Computed values

Task: estimate the r2SCAN+rVV10 shifted to the HSE06 gap result for TiTl2S3 (P21/m, monoclinic).
Answer: computed energy difference ΔE (absorption onset minus band gap) 0.12 eV, optical absorption edge at 10 μm⁻¹ (direct transitions only) 1.80 eV, direct optical absorption coefficient α at λ = 589 nm 18 per μm and ideal solar cell efficiency η (thickness L = 0.5 μm, direct absorption) 27.3 %

Q: What does DFT (r2SCAN) give for VRuGe (P-3m1)?
A: The shortest Ru–Ge bond length is 2.54 Å and the nearest-neighbour V–V distance is 2.57 Å.

Task: estimate the DFT-PBEsol result for substitutional P on the Se site (next to 3 Cu and 1 Hf) in HfCu2Se2Te (P-1, triclinic) (1 of 8 replaced).
Answer: energy of substitution 1.32 eV

Q: What does DFT (r2SCAN) give for Nb2Ti4Ge3N3 (C2/c, monoclinic)?
A: The n(Ti 3d) per atom summed over filled states is 2.8, the DOS-weighted average of E − EF over occupied Ti 3d states is -2.86 eV, the n(Nb 4d) per atom summed over filled states is 4.0, the DOS-weighted average of E − EF over occupied Nb 4d states is -3.18 eV, the n(Ge 4s) per atom summed over filled states is 1.4 and the DOS-weighted average of E − EF over occupied Ge 4s states is -9.03 eV.

Task: estimate the DFT (r2SCAN) result for the (110) surface of B2 YIr (Pm-3m) (remark: on (110), C next to Y, H to Ir and Y).
Answer: r2SCAN activation energy for CH4 dissociation from the gas phase 0.544 eV, energy barrier for CH4 dissociation from the molecularly adsorbed state (r²SCAN) 0.71 eV and ETS for CH4 dissociation in r2SCAN 0.54 eV

Task: estimate the DFT (r2SCAN) result for Ga2Co4MnV (R3m, rhombohedral) (ordered R3m structure with 25% unlike-atom pairs).
Answer: total magnetic moment per atom 0.86 μB/atom

Q: What does DFT (r2SCAN) give for Na3Ga(HPO4)(PO4)(OH) (C2/m)?
A: The Pugh's ratio B/G is 2.00, the P-wave velocity VP is 5.99 km s⁻¹, the vt is 3.28 km s⁻¹, the average speed of sound is 3.66 km s⁻¹, the TD is 486 K and the theoretical minimum κL is 1.4 W/m·K.

As measured, MnF2 (P42/mnm) has a band gap of 9.0 eV (rutile).
Q: What does CAM-B3LYP give for rutile-type manganous fluoride (at the r2SCAN+U geometry)?
A: The computed minimum direct band gap is 7.97 eV.

Q: What does DFT (r2SCAN) give for Pd4TiZrHfP4 (Pm, monoclinic)?
A: The imaginary part of the interband dielectric function at 0.5 eV is 20, the imaginary part of the interband dielectric function at 0.75 eV is 28, the imaginary part of the interband dielectric function at 1 eV is 29, the imaginary part of the interband dielectric function at 1.25 eV is 25, the imaginary part of the interband dielectric function at 1.5 eV is 26 and the imaginary part of the interband dielectric function at 2 eV is 23.

Task: estimate the r2SCAN+U result for SnGeVO6 (P42nm).
Answer: vibrational free energy at 50 K 77 meV per atom, vibrational free energy at 100 K 76 meV per atom, vibrational free energy at 200 K 70 meV per atom, vibrational free energy at 298 K 58 meV per atom, vibrational free energy at 600 K -14 meV per atom and vibrational free energy at 1000 K -164 meV per atom

When BaGa4Se7 (Pc) is measured, a = 7.625, b = 6.511, c = 14.702 Å (X-ray diffraction, on the paper's own axes).
Q: What does r2SCANh give for BaGa4Se7 (BGSe) (Pc, monoclinic)?
A: The lattice parameter along the a axis is 7.680 Å, the lattice parameter b is 6.572 Å, the lattice constant c is 14.862 Å and the unit cell parameter beta is 120.91 degrees.

Task: estimate the DFT (r2SCAN) result for Zr2Hf2CN3 (P3m1, trigonal).
Answer: average DOS within approximately ±0.2 eV of the Fermi level 0.245 states/eV per atom

Task: estimate the r2SCAN+rVV10 result for Ba2CaS3 (Immm).
Answer: computed electronic band gap 2.50 eV

Q: What does DFT (r2SCAN) give for PtRhSrGe2 (I-4m2, tetragonal)?
A: The unscreened free-carrier plasma energy ħω_p is 3.97 eV, the minimum unscreened plasma energy over polarizations is 3.80 eV, the lowest bulk plasmon energy is 14.17 eV, the Q_LSP (−ε′/ε″) at 633 nm is 0.07, the fraction of incident sunlight absorbed by an opaque specimen is 47 % and the luminous transmittance of a 10 nm thick film is 35 %.

Q: What does r2SCAN+U give for the (110) V3Mg2O8 surface (C2/m, monoclinic) (terminated by O over O and MgV)?
A: The surface energy σ is 0.95 J/m².

Q: What does DFT (r2SCAN) give for Ga7MgBa2 (P-4m2, tetragonal)?
A: The bulk modulus B is 50 GPa.